{"formula": "Ba2AgCu", "sg": "R3m", "xc": "r²SCAN", "density of states within about 0.2 eV of the Fermi level [states/eV per atom]": 0.683, "mean Fermi velocity [10⁵ m/s]": 3.678}
{"formula": "Mg4RhCu6P6", "sg": "Im-3m", "xc": "PBEsol", "net magnetic moment [μB per atom]": 0.00}
{"formula": "stannite-type Cu2HgSnSe4", "case": "Y as a dilute alloying solute", "xc": "r²SCAN", "remark": "it replaces Sn; with a chemical potential of -0.57 eV for the replaced atom", "heat of solution from its element [eV]": -3.48}
{"formula": "famatinite Cu3SbS4", "sg": "I-42m", "xc": "r2SCAN with spin–orbit coupling", "remark": "The undoped crystal's own electrons and holes change the coefficient by 10 μV/K or more up to 10²¹ per cm³ at 300 K, up to 10²¹ at 600 K and up to 10²¹ at 900 K, and the second set's often at heavier doping and lower temperature too. Those values hang on the overlap, and on giving electrons and holes the same relaxation time. r2SCAN can close a real gap. HSE06 gives these bands a gap of 0.43 eV", "undoped conductivity over relaxation time (300 K) [×10¹⁸ per Ω m s]": 19, "undoped conductivity over relaxation time (600 K) [×10¹⁸ per Ω m s]": 24, "undoped conductivity over relaxation time (900 K) [×10¹⁸ per Ω m s]": 30}
{"formula": "Sr2CaPd4Sb3", "sg": "P-4m2", "case": "neutral Va_Pd center (site 2 of 3), 30-atom cell, μ_i = μ_i(pure element)", "xc": "r2SCAN+SOC", "remark": "doubtful: it includes the strain energy of another functional's geometry", "formation energy [eV]": 0.90}
{"formula": "LaMnCoGe2", "sg": "I-4m2", "xc": "r²SCAN", "calculated band gap [eV]": 0.00}
{"formula": "LaPtPb3", "sg": "I4mm", "xc": "r²SCAN", "lowest optical phonon at the zone centre (negative if imaginary) [cm⁻¹]": 31.95}
{"formula": "β-Si3N4", "sg": "P63/m", "case": "Hf on Si's site next to Si on N's site", "xc": "HSE06", "remark": "some electrons of Hf_Si–Si_N(-3) may be the host's own", "net spin moment (charge -3) [μB]": 0}
{"formula": "FrZnF4", "sg": "I4/mcm", "xc": "r²SCAN", "net magnetic moment [μB per atom]": 0.00}
{"formula": "film of cubic TmMg(100) on tetragonal ZnSiAs2(100)", "xc": "r2SCAN+rVV10", "remark": "this method failed a lab check: work of separation", "work of separation [J/m²]": 2.77}
{"formula": "Al3B2", "sg": "Pn-3m", "xc": "r²SCAN", "largest atomic moment [μB]": 0.05, "magnetisation [T]": 0.03, "size of the spin polarisation at Fermi level [%]": 10}
{"formula": "LiMnP(110) surface", "sg": "Pbam", "xc": "r²SCAN", "surface energy [J/m²]": 0.51}
{"formula": "film of hexagonal TiB2(10-11) on hexagonal Ti(0001)", "xc": "r2SCAN+rVV10", "work of separation [J/m²]": 5.00, "shortest distance across [Å]": 2.27, "contact potential [eV]": -0.0543}
{"formula": "Zr2NiRhCu2In2", "sg": "P-4m2", "xc": "r²SCAN", "unscreened plasma energy of free electrons [eV]": 3.45, "least unscreened plasma energy over polarisations [eV]": 3.37, "lowest plasmon [eV]": 13.83, "sunlight absorbed by an opaque piece [%]": 48, "daylight through a 10 nm film [%]": 28, "width of hyperbolic range [eV]": 0.00}
{"formula": "CaMnCoGe2", "sg": "I-4m2", "xc": "r²SCAN", "electrons per atom (filled shells, Ge 4p)": 3.5, "band centre from the Fermi level (filled shells, Ge 4p) [eV]": -3.08}
{"formula": "AgMnTeO6", "sg": "P-31c", "xc": "r²SCAN", "states at the Fermi level per eV per atom of its element (Ag 4d)": 1.17, "states at the Fermi level per eV per atom of its element (Mn 3d)": 0.20, "states at the Fermi level per eV per atom of its element (Te 5s)": 0.005, "states at the Fermi level per eV per atom of its element (Te 5p)": 0.028, "states at the Fermi level per eV per atom of its element (O 2p)": 0.19}
{"formula": "MnPdPtIn", "sg": "I-4m2", "xc": "r²SCAN", "electrons per atom (filled shells, Mn 3d)": 5.4, "band centre from the Fermi level (filled shells, Mn 3d) [eV]": -3.46, "electrons per atom (filled shells, Pd 4d)": 9.4, "band centre from the Fermi level (filled shells, Pd 4d) [eV]": -3.33, "electrons per atom (filled shells, Pt 5d)": 9.1, "band centre from the Fermi level (filled shells, Pt 5d) [eV]": -3.57}
{"formula": "Y4Zr3O12", "sg": "P1", "xc": "r²SCAN", "strongest Raman line [cm-1]": 452, "strongest Raman line percent of area": 7, "strongest Raman line efficiency [×10⁻⁹ per cm per sr]": 29, "total Raman efficiency [×10⁻⁹ per cm per sr]": 440, "mean electronic permittivity": 4.26}
{"formula": "LaY3O6", "sg": "C2", "xc": "r²SCAN", "rms displacement along one axis at 298 K (La) [Å]": 0.067, "rms displacement along one axis at 298 K (Y) [Å]": 0.066, "rms displacement along one axis at 298 K (O) [Å]": 0.079}
{"formula": "scheelite-type NaTcO4", "sg": "I41/a", "xc": "r²SCAN", "electron density of states mass [m_e]": 3.0, "effective density of conduction states at 300 K [per cm³]": 1.3e+20, "distance to the next conduction band [eV]": 0.24, "hole mass [m_e]": 4.3, "hole density of states mass [m_e]": 7.8, "effective density of valence states at 300 K [per cm³]": 5.5e+20}
{"formula": "Li2NiO2", "sg": "P-3m1", "case": "(0001) surface, 14.8 Å film", "xc": "r²SCAN", "surface energy [J/m²]": 0.51}
{"formula": "U2Co3Si(10-10) surface", "sg": "P63/mmc", "case": "film thickness 13.1 Å", "xc": "optPBE-vdW", "density of states within about 0.2 eV of the Fermi level [states/eV per atom]": 1.657, "spin polarisation near the Fermi level [%]": 10.06, "largest spin moment on one atom [μB]": 1.555}
{"formula": "hydrogenated amorphous silicon, with 10% H", "case": "B on Si's site, mean over sites", "xc": "HSE06", "remark": "this method failed its lab check in oxides; a learned potential made the glass; the carrier often lies away from the defect", "transition level above valence band (0/-1) [eV]": 0.40, "transition level below conduction band (0/-1) [eV]": 1.07}
{"formula": "SnB4O7", "sg": "Pmn21", "case": "Ge on B's site, site 4b at 0.12 0.67 0.45", "xc": "r2SCAN with HSE06 band edges", "remark": "further charges may be stable", "zero phonon line (hole capture at charge -1) [eV]": 2.58, "relaxation energy (hole capture at charge -1) [eV]": 0.94, "mean phonon energy (hole capture at charge -1) [meV]": 87, "lower bound on the Huang Rhys factor (hole capture at charge -1)": 10.7, "classical barrier to nonradiative capture (hole capture at charge -1) [eV]": 0.72, "emission peak if radiative (hole capture at charge -1) [eV]": 1.64}
{"formula": "Rb2PbSnCl6", "sg": "P21/c", "xc": "r2SCAN+rVV10", "mean Bader basin volume (Rb) [Å³]": 28.6, "mean Bader basin volume (Pb) [Å³]": 23.8, "mean Bader basin volume (Sn) [Å³]": 21.7, "mean Bader basin volume (Cl) [Å³]": 35.4}
{"formula": "Cu2Al2Te3Se", "sg": "C2", "case": "neutral Va_Cu center, Cu-rich growth conditions", "xc": "r2SCAN+rVV10", "formation energy [eV]": 0.18}
{"formula": "celsian (BaAl2Si2O8)", "xc": "r²SCAN", "mean on site force constant (Ba) [N/m]": 80, "mean on site force constant (Al) [N/m]": 482, "mean on site force constant (Si) [N/m]": 773, "mean on site force constant (O) [N/m]": 345}
{"formula": "film of hexagonal NdGa2(0001) on hexagonal CdSe(0001)B, lattice match 3", "xc": "r2SCAN+rVV10", "remark": "this method failed a lab check: work of separation", "work of separation [J/m²]": 2.47}
{"formula": "demicheleite-(I) (BiSI)", "sg": "Pnma", "xc": "HSE06+D3", "formation energy [eV per atom]": -0.48, "experiment": "formation enthalpy -120 kJ/mol (at 298 K, by electromotive force measurements)"}
{"formula": "TiV3Al2C2", "sg": "P3m1", "xc": "r²SCAN", "field gradient Vzz (Ti) [×10²¹ V/m²]": 2.85, "field gradient's asymmetry (Ti)": 0.00, "quadrupole coupling size (Ti) [MHz]": 17.0, "highest NQR line (Ti) [MHz]": 3.65}
{"formula": "Bi2Te3", "sg": "C2/m", "case": "Pb on Bi's site, site 4i at 0.23 0 0.69", "xc": "DD-RSH-CAM", "transition level above valence band (+1/-1) [eV]": 0.29, "transition level below conduction band (+1/-1) [eV]": 0.12}
{"formula": "amorphous Hf42Ti31Al15Zr12 oxide", "xc": "r2SCAN+rVV10", "remark": "a learned potential made the glass", "harmonic heat capacity (100 K) [J/(g K)]": 0.149, "harmonic heat capacity (150 K) [J/(g K)]": 0.234, "harmonic heat capacity (200 K) [J/(g K)]": 0.302, "harmonic heat capacity (250 K) [J/(g K)]": 0.355, "harmonic heat capacity (300 K) [J/(g K)]": 0.393, "harmonic heat capacity (400 K) [J/(g K)]": 0.444}